Simulation summary

formula, space group, case, expt., theory, ΔHf [eV per atom]
YScZrO5, Cmc21, -, -, r2SCAN, -3.79
BaMo0.5Zr0.5O3, P4/mmm, chemically disordered alloy, -, r²SCAN+U, -3.16
Rh2Ga2Sn, P-3m1, -, -, LDA, -0.47
B2 TiRu, -, -, formation enthalpy -0.7981 eV/atom (calorimetry), r²SCAN+rVV10, -0.84